Ca₂Pt₄CuGe₃ (No. 115) by r²SCAN => a 4.165 Å, c-axis length 10.53 Å
TiSe₃ (titanium triselenide) (No. 63) by r2SCAN+D3(BJ) => a 5.309 Å, lattice parameter b 18.54 Å, c-axis length 3.549 Å, mass density 5.414 g/cc, ⟨d_NN⟩ 2.453 Å, shortest bond length from Se to its first coordination sphere 2.318 Å
Fe₄Si₃Ge₃ (No. 21) by r²SCAN => a 7.603 Å, lattice parameter b 7.640 Å, c-axis length 8.633 Å, mass density 6.961 g/cc, ⟨d_NN⟩ 2.255 Å, shortest bond length from Fe to its first coordination sphere 2.231 Å
Te (tellurium) (No. 152) by HSE => a 4.652 Å, c-axis length 5.802 Å, mass density 5.844 g/cc, ⟨d_NN⟩ 2.795 Å, shortest bond length from Te to its first coordination sphere 2.795 Å, maximum distance from Te to its first-shell neighbors 2.795 Å [expt.: a = 4.45, c = 5.95 Å (hexagonal, helical chains, 295 K), density = 6.25 g/cm³ (metallic, 293 K)]
TiCu3 (Pmmn), -1% uniaxial strain along [010] by r²SCAN => a 4.279 Å, lattice parameter b 5.329 Å, c-axis length 4.407 Å, mass density 7.882 g/cc, ⟨d_NN⟩ 2.519 Å, shortest bond length from Ti to its first coordination sphere 2.557 Å
zircon-type erbium orthovanadate by MS2 => a 7.052 Å, c-axis length 6.218 Å [expt.: a = 7.06, c = 6.24 Å (ZrSiO4 type)]
Co₃Au₃Sn₂ (No. 6), -2% uniaxial strain along [010] by GGA-PBEsol => a 5.452 Å, lattice parameter b 4.171 Å, c-axis length 5.491 Å, mass density 13.37 g/cc, ⟨d_NN⟩ 2.593 Å, shortest bond length from Co to its first coordination sphere 2.534 Å
In3AlSb3As (Cm), -1.5% uniaxial strain along [100] by r²SCAN => a 8.827 Å, lattice parameter b 8.984 Å, c-axis length 7.738 Å, mass density 5.332 g/cc, ⟨d_NN⟩ 2.622 Å, shortest bond length from As to its first coordination sphere 2.477 Å
Ba₂Pb₄HfO₈ (No. 139) by HSE => a 7.349 Å, c-axis length 10.46 Å, mass density 8.289 g/cc, ⟨d_NN⟩ 2.375 Å, shortest bond length from O to its first coordination sphere 2.104 Å, maximum distance from O to its first-shell neighbors 2.615 Å
Ag2Ga2S3Te (C2), +1.5% biaxial strain in the (010) plane by HSE => a 12.37 Å, lattice parameter b 5.725 Å, c-axis length 6.137 Å, mass density 4.993 g/cc, ⟨d_NN⟩ 2.414 Å, shortest bond length from Ag to its first coordination sphere 2.577 Å
Ba5Mg4Au4 (P-1) by GGA-PBEsol => a 4.706 Å, lattice parameter b 9.319 Å, c-axis length 9.320 Å
Cs3Bi2Cl9 (P321), Cd substituting for Bi, 1 in 4 by GGA-PBEsol => a 7.473 Å, c-axis length 9.365 Å, average bond length at the dopant site (6 nearest neighbors) 2.606 Å, ΔV/V (per-atom volumes) -4.226 %
rock-salt lead(II) selenide by revPBE+D3 => a 6.110 Å [expt.: a = 6.124 Å (cubic, 299 K)]
Ti₃SiC₂ (titanium silicocarbide) (No. 194) by revPBE => a 3.087 Å, c-axis length 17.809 Å [expt.: a = 3.07, c = 17.67 Å]
MgCd₄S₅ (No. 119), Se_S defect (site 2 of 3), 1 in 15 by r²SCAN => a 4.142 Å, c-axis length 29.19 Å, average bond length at the dopant site (4 nearest neighbors) 2.635 Å, ΔV/V (per-atom volumes) 0.872 %
Fe4GaGe3 (R3), As substituting for Ge, 1 in 12 by GGA-PBEsol => a 6.480 Å, c-axis length 8.066 Å, average bond length at the dopant site (13 nearest neighbors) 2.649 Å, ΔV/V (per-atom volumes) -0.153 %
Magnéli phase V₅O₉ by r²SCAN => a 5.484 Å, lattice parameter b 6.984 Å, c-axis length 8.365 Å, α 69.44 °, β 74.99 °, γ 70.58 ° [expt.: a = 5.467, b = 7.007 Å (X-ray diffraction, on the paper's own axes)]
Cu₃Co₄Ni₅ (No. 25), at 5 GPa by r²SCAN => a 3.412 Å, lattice parameter b 3.543 Å, c-axis length 10.59 Å, mass density 9.338 g/cc, ⟨d_NN⟩ 2.442 Å, shortest bond length from Co to its first coordination sphere 2.420 Å
Fe₆AlGe (No. 187), spins ferromagnetic by GGA-PBEsol => a 5.080 Å, c-axis length 4.123 Å, mass density 7.834 g/cc, ⟨d_NN⟩ 2.475 Å
BaZn₃Ga₄ (No. 123), Cd_Ga defect, 1 in 16 by r²SCAN => a 4.465 Å, c-axis length 8.198 Å, average bond length at the dopant site (5 nearest neighbors) 2.733 Å, ΔV/V (per-atom volumes) 1.103 %
CrCo4 (I4/m) by r²SCAN (remark: doubtful) => a 5.632 Å, c-axis length 3.521 Å, mass density 8.557 g/cc, ⟨d_NN⟩ 2.485 Å, mean separation ⟨d⟩ between cobalt and its 12 closest neighbors 2.507 Å
Nb₃Ir (No. 223) by PBE0 => a 5.132 Å [expt.: a = 5.133 Å (A15)]
CsSrCO₃F (No. 187), +0.75% biaxial strain in the (11-20) plane by r²SCAN => a 5.387 Å, c-axis length 4.981 Å, mass density 3.999 g/cc, ⟨d_NN⟩ 1.887 Å, shortest bond length from C to its first coordination sphere 1.288 Å, maximum distance from C to its first-shell neighbors 1.290 Å
Cd₃ZnS₂Se₂ (No. 160) by HSE => a 4.170 Å, c-axis length 41.02 Å, mass density 5.039 g/cc, ⟨d_NN⟩ 2.501 Å
MgYCu₂ (No. 194), at 10 GPa by r²SCAN => a 4.359 Å, c-axis length 8.098 Å, mass density 5.991 g/cc, ⟨d_NN⟩ 2.646 Å, shortest bond length from Mg to its first coordination sphere 2.617 Å, maximum distance from Mg to its first-shell neighbors 2.617 Å
Ta2Co (I4/mcm), Pb substituting for Co, 1 in 8 by r²SCAN => a 6.206 Å, c-axis length 4.982 Å, average bond length at the dopant site (10 nearest neighbors) 2.760 Å, ΔV/V (per-atom volumes) 4.533 %
La₂Cu₂AlGa₅ (No. 38), +1.2% uniaxial strain along [001] by r²SCAN => a 6.048 Å, lattice parameter b 6.046 Å, c-axis length 10.52 Å, mass density 6.741 g/cc, ⟨d_NN⟩ 2.595 Å, shortest bond length from Al to its first coordination sphere 2.437 Å
Ba₆SbB₃S₁₂ (No. 14) by GGA-PBEsol => a 12.767 Å, lattice parameter b 20.896 Å, c-axis length 8.279 Å, β 101.51 °
InAl₃N₂As₂ (No. 156) by GGA-PBEsol => a 3.644 Å, c-axis length 12.13 Å, mass density 4.446 g/cc, ⟨d_NN⟩ 2.162 Å, shortest bond length from N to its first coordination sphere 1.880 Å, maximum distance from N to its first-shell neighbors 2.179 Å
SnGe₃C₂ (No. 8) by r²SCAN => a 11.98 Å, lattice parameter b 3.333 Å, c-axis length 5.391 Å, mass density 6.060 g/cc, ⟨d_NN⟩ 1.907 Å, angle β between the conventional lattice vectors a and c 113.3 °
HfFeNiSi₂ (No. 119), -2.4% uniaxial strain along [001] by r²SCAN => a 3.739 Å, c-axis length 9.397 Å, mass density 8.828 g/cc, ⟨d_NN⟩ 2.356 Å, shortest bond length from Si to its first coordination sphere 2.225 Å, maximum distance from Si to its first-shell neighbors 2.285 Å
CuZnGaSe3 (Cm), In substituting for Zn, 1 in 6 by r²SCAN => a 13.17 Å, lattice parameter b 4.062 Å, c-axis length 5.618 Å, average bond length at the dopant site (4 nearest neighbors) 2.616 Å, ΔV/V (per-atom volumes) 2.311 %